Within HSE, KSrVSe$_{4}$ in No. 11 is found to have a calculated band gap of 1.8 eV.
Within r²SCAN, Ti2NiPdAu2Al2 in P-4m2 is found to have a calculated band gap of 0.0 eV.
Tl$_{4}$In$_{8}$Sn$_{3}$Te$_{19}$ in No. 5 was studied in r2SCAN+rVV10, where its calculated band gap equals 0.8 eV.
The (11-20) surface of Li6NCl3 in P-3m1 (7.2 Å film) was studied in HSE, where its calculated band gap equals 2.6 eV.
LiSiBS$_{4}$ in No. 82 was studied in HSE, where its calculated band gap equals 4.1 eV.
V$_{3}$(PO$_{4}$)$_{2}$ in No. 2 was studied in HSE, where its calculated band gap equals 3.3 eV.
C$_{30}$H$_{34}$N$_{8}$O$_{8}$ in No. 2 was studied in r2SCAN+rVV10, where its calculated band gap equals 2.7 eV.
In$_{4}$GeS$_{3}$ in No. 59 was studied in HISS, where its calculated band gap equals 0.0 eV.
Fe$_{14}$RhIr in No. 123 was studied in r²SCAN, where its calculated band gap equals 0.0 eV.
Within HSE, Ra$_{2}$BiAmO$_{6}$ in No. 12 is found to have a calculated band gap of 1.4 eV.
ordered Ba$_{0.8}$Sr$_{0.2}$O in No. 139 was studied in HSE, where its calculated band gap equals 3.4 eV.
LiGdTe2 in P3m1 was studied in HSE, where its calculated band gap equals 1.8 eV.
Within HSE, Ba$_{2}$AuAt in No. 166 is found to have a calculated band gap of 0.0 eV.
Within HSE, MgV2S6 in C2/m is found to have a calculated band gap of 1.5 eV.
Within r2SCANh, TiTa2W3RuOs2Sn in P4/nmm is found to have a calculated band gap of 0.0 eV.
K2CrCl6 in Fm-3m was studied in HSE, where its calculated band gap equals 1.2 eV.
Li$_{2}$Mn$_{2}$Br$_{7}$ in No. 12 was studied in HSE, where its calculated band gap equals 0.9 eV.
The (100) surface of TiVAl2 in I4/mmm (11.6 Å film) was studied in HSE, where its calculated band gap equals 0.0 eV.
Within HSE, RbTlAgF$_{6}$ in No. 5 is found to have a calculated band gap of 3.1 eV.
BaPtH2 in R-3m was studied in r²SCAN, where its calculated band gap equals 1.9 eV.
Within DD-RSH-CAM, NaCl-type LiH (on the r2SCAN structure) is found to have a calculated band gap of 5.1 eV.
Within r2SCAN0, filled skutterudite Ru4CeP12 (r2SCAN-optimized structure) is found to have a calculated band gap of 0.8 eV. In experiments on it, the band gap is 0.09 eV (filled skutterudite, resistivity).
LaLu$_{3}$O$_{6}$ in No. 31 (+2% biaxial strain in the (100) plane) was studied in HSE, where its calculated band gap equals 3.9 eV.
V$_{3}$SiC in No. 62 was studied in r²SCAN, where its calculated band gap equals 0.0 eV.
CdBe$_{2}$Te$_{3}$ in No. 136 was studied in HSE, where its calculated band gap equals 2.6 eV.
Within HSE, Ta2VSi2Ge in Cmmm is found to have a calculated band gap of 0.0 eV.
Within r²SCAN, Rb$_{2}$AgBiCl$_{6}$ in No. 87 is found to have a calculated band gap of 2.5 eV.
The (100) surface of Fe7Co in I4/mmm (7.9 Å film) was studied in HSE, where its calculated band gap equals 0.0 eV.
Li$_{2}$Be$_{2}$PAs in No. 187 was studied in LDA, where its calculated band gap equals 1.2 eV.
ordered Ga$_{0.25}$Al$_{0.75}$N in No. 12 (-1% biaxial strain in the (001) plane) was studied in LDA, where its calculated band gap equals 3.0 eV. Experiment gives Ga0.25Al0.75N (alloy, wurtzite, P63mc) a band gap of 5.25 eV (film, 300 K, deep-UV photoluminescence).
Within HSE, LiBrF$_{4}$ in No. 82 is found to have a calculated band gap of 5.2 eV.
Within HSE, MgMo$_{2}$O$_{7}$ in No. 14 is found to have a calculated band gap of 5.1 eV.